Computed values

[DFT-PBE] tetragonal Ga4Hf (space group P4/mmm): shear modulus = 34 GPa, Young's modulus = 90 GPa
[DFT (r2SCAN)] hexagonal Cr3GdGe2 (space group P6/mmm): shear modulus = 73.1 GPa, Young's modulus = 171 GPa
[DFT (r2SCAN)] hexagonal AlCdLu (space group P6_3mc), no spin: shear modulus = 55 GPa, Young's modulus = 132 GPa
[r2SCAN+rVV10] cubic InAs (space group F-43m): shear modulus = 29 GPa, Young's modulus = 74 GPa; vs measured: shear modulus 29.5 GPa (isotropic average of measured elastic constants), Young's modulus 76 GPa (polycrystal)
[DFT (r2SCAN)] monoclinic Sn3CuRu2Ta3 (space group Cc): shear modulus = 72 GPa, Young's modulus = 189 GPa
[DFT (r2SCAN)] tetragonal Au4K5Se8Cl (space group P4/m): shear modulus = 9 GPa, Young's modulus = 25 GPa
[DFT (r2SCAN)] monoclinic LiBC2 (space group C2/m): shear modulus = 102 GPa, Young's modulus = 249 GPa
[DFT (r2SCAN)] hexagonal Al3ZnTa2 (space group P6_3/mmc): shear modulus = 115 GPa, Young's modulus = 281 GPa
[DFT (r2SCAN)] cubic AlBeNaF6 (space group F-43m): shear modulus = 56 GPa, Young's modulus = 144 GPa
[DFT (r2SCAN)] orthorhombic CeLa2O5 (space group Imm2), no spin: shear modulus = 50 GPa, Young's modulus = 132 GPa
[r2SCAN+U] monoclinic Mn11SiO24 (space group P2): shear modulus = 149.3 GPa, Young's modulus = 370 GPa
[r2SCAN+rVV10] RbYCdTe3 (space group Cmcm): shear modulus = 14 GPa, Young's modulus = 34 GPa
[DFT (r2SCAN)] YBi2O4Cl (space group P4/mmm): shear modulus = 40.8 GPa, Young's modulus = 104 GPa
[r2SCAN+rVV10] monoclinic CdAs2O6 (space group C2/m): shear modulus = 29.3 GPa, Young's modulus = 75.8 GPa
[DFT (r2SCAN)] HfTaW6Mo (space group P-3m1): shear modulus = 106 GPa, Young's modulus = 282 GPa
[DFT-PBE] cubic BeIr (space group P2_13): shear modulus = 86 GPa, Young's modulus = 231 GPa
[r2SCAN+rVV10] orthorhombic CuNaTe (space group Pnma): shear modulus = 21.6 GPa, Young's modulus = 56.3 GPa
[r2SCAN+rVV10] monoclinic In2Po2Te (space group Cc): shear modulus = 11.9 GPa, Young's modulus = 30.7 GPa
[r2SCAN+rVV10] orthorhombic Al2CsF7 (space group Pmma): shear modulus = 39.4 GPa, Young's modulus = 97.3 GPa
[DFT (r2SCAN)] Zr2BSe (space group R-3m), no spin: shear modulus = 94 GPa, Young's modulus = 229 GPa
[DFT-PBE] NaBF4 (space group P3121): shear modulus = 8.3 GPa, Young's modulus = 20 GPa
[DFT (r2SCAN)] orthorhombic In2Au7Pt (space group Amm2): shear modulus = 18 GPa, Young's modulus = 53 GPa
[DFT (r2SCAN)] monoclinic MoTa2LiH6 (space group C2/m): shear modulus = 44 GPa, Young's modulus = 121 GPa
[DFT (r2SCAN)] monoclinic TiIn2TeO8 (space group P2): shear modulus = 77 GPa, Young's modulus = 202 GPa